Computed values

Crystal; Symmetry; System; Functional; Remark; Result; expt.
C14H10N2O4PtS4; P-1, triclinic; -; r2SCAN+rVV10; -; bulk modulus 24 GPa; -
Ga6P2As3Sb; P3m1, trigonal; in the Al6P2As3Sb lattice; r²SCAN; -; theoretical Eg 0.00 eV; -
BeZnSeTe; R3m, rhombohedral; -; r²SCAN; -; theoretical Eg 1.70 eV; -
NaNi4P3; P4/mmm, tetragonal; -; r²SCAN; -; "imaginary part of the interband dielectric function at 3 eV 9.0; imaginary part of the interband dielectric function at 5 eV 6.7"; -
Rh9Ir2Pd; P4/mmm, tetragonal; -; r²SCAN; -; "position of the reflectivity dip 390 nm; minimum reflectance of the dip 74 %"; -
melilite-type Sr2ZnGe2OS6; -; hole carriers; r2SCAN+SOC; -; "absolute Seebeck coefficient S(T = 600 K) at doping level N = 1e+18 cm⁻³ 763 μV K⁻¹; absolute Seebeck coefficient S(T = 600 K) at doping level N = 1e+19 cm⁻³ 565 μV K⁻¹; absolute Seebeck coefficient S(T = 600 K) at doping level N = 1e+20 cm⁻³ 367 μV K⁻¹; absolute Seebeck coefficient S(T = 600 K) at doping level N = 1e+21 cm⁻³ 171 μV K⁻¹"; -
ZrGeO4 (zirconium germanate); I41/amd, tetragonal; -; r²SCAN; -; volume per atom 11.8 Å³/atom; ZrGeO4 (I41/a): volume 10.41 Å³/atom (diffraction)
low-temperature monoclinic BaBiO3; P21/c; N on O's site, site 4e at 0.19 0.25 0.46, in the growth that favours it most; r2SCAN with HSE06 band edges; further charges may be stable; E_form (EF at midgap) 4.29 eV; -
BaNi9As5; P63/mmc; -; r²SCAN; -; N(EF) 0.62 per eV per atom; -
beta-aluminium titanate; Cmcm, orthorhombic; N(O) defect, 4c site (0, 0.24, 0.25); r2SCAN with HSE06 band edges; -; "ZPL energy for electron capture by the 0 charge state 3.41 eV; lattice relaxation energy for electron capture by the 0 charge state 1.06 eV; average vibrational quantum for electron capture by a centre of charge 0 75 meV; S (Huang–Rhys, lower bound) for e⁻ capture at q = 0 14.0; vertical emission energy for radiative electron capture by the 0 state 2.35 eV"; -
TiNb2Si2; P4/mbm; -; r²SCAN; metallic, and in good metals electrons carry most of the heat; "electronic thermal conductivity from the Wiedemann–Franz law at room temperature 26 W/m·K; bulk-to-shear modulus ratio 1.43; longitudinal wave velocity 7.72 km s⁻¹; transverse sound velocity 4.64 km s⁻¹; average sound velocity 5.13 km s⁻¹; characteristic Debye temperature Θ 613 K; minimum phonon thermal conductivity 1.5 W/m·K"; -
Tb3Fe2Ni7; R-3m, rhombohedral; -; r²SCAN; -; volume per atom 14.5 Å³/atom; -
BeZn4SeTe4; Imm2, orthorhombic; under biaxial strain of +1.5% in the (001) plane; r²SCAN; -; "frequency of the lowest Γ-point optical mode (negative values denote imaginary frequencies) 49.42 cm⁻¹; mean high-frequency relative permittivity 7.447; zero-frequency electronic refractive index (directional average) 2.729"; -
AgCrSe2 (silver chromium diselenide); P-3m1, trigonal; -; r²SCAN; -; magnetization 0.44 T; AgCrSe2 (hexagonal delafossite-type, polar R3m): saturation moment per atom 0.7 μB (single crystal, in a saturating field, pulsed-field magnetization)
SrIrPdAl2; P4/nmm, tetragonal; -; r²SCAN; -; DOS at the Fermi level (SOC included) 0.47 per eV per atom; -
Zr3Ni4Ge2Si2; Immm, orthorhombic; -; r²SCAN; -; "Ge 4p orbital occupancy per atom 3.1; germanium 4p band centre (filled states only, Fermi level at zero) -3.66 eV; Si 3p orbital occupancy per atom 3.2; silicon 3p band centre (filled states only, Fermi level at zero) -4.15 eV"; -